orthorhombic ordered TlTe0.5S1.5 (Pnma) / r2SCAN+rVV10 / volume 27.2 Å³ per atom [experiment: volume 27.41 Å³/atom (293 K, diffraction)]
rhombohedral Au-Bi compound Au7Bi2 (R-3m) / r²SCAN / volume 21.2 Å³ per atom
triclinic palladium aluminum chloride PdAlCl6 (P-1) / PET-OMAD-S (machine-learned potential) / volume 20.4 Å³ per atom
corundum iridium(III) oxide / r²SCAN / volume 11.0 Å³ per atom
monoclinic sodium terbium oxide NaTbO2 (C2/m), P2/m site ordering, fraction of unlike pairs = 50% / GGA-PBEsol / volume 13.9 Å³ per atom
AlBAs2 (P-4m2), +0.8% uniaxial strain along [001] / GGA-PBEsol / volume 18.1 Å³ per atom
CoPt5 (P4/mmm) / BEEF-vdW (remark: doubtful) / volume 15.2 Å³ per atom
monoclinic Cs6HI2Cl3 (C2/m) / r2SCAN+rVV10 / volume 45.5 Å³ per atom
orthorhombic FeAsO4 (ferric arsenate) (C2221) / r2SCAN+U+rVV10 / volume 14.8 Å³ per atom [experiment: FeAsO4 (P21/c): volume 12.36 Å³/atom (diffraction)]
Rb2CrU3O12 (R-3m) / r2SCAN+U / volume 17.3 Å³ per atom
Ba2CeGeO6 (Fm-3m) / r²SCAN / volume 14.4 Å³ per atom
rhombohedral TlO3Cl (R3m) / GGA-PBEsol / volume 16.8 Å³ per atom